Reported measurements

As measured, Zn0.98Ga0.02O (P63mc, film, Tauc plot from transmittance) is found to have a band gap of 3.28 eV.

Ga1.962Cu0.038O3 (C2/m, film, UV-vis absorption) was studied experimentally, and its band gap equals 4.83 eV.

Pb2CrO5 (C2/m, film, spectral photoconductivity) was studied experimentally, and its band gap equals 2.4 eV.

SnSe0.9Te0.1 (Pnma, 95% dense, UV-Vis-NIR reflectance) was studied experimentally, and its band gap equals 0.76 eV.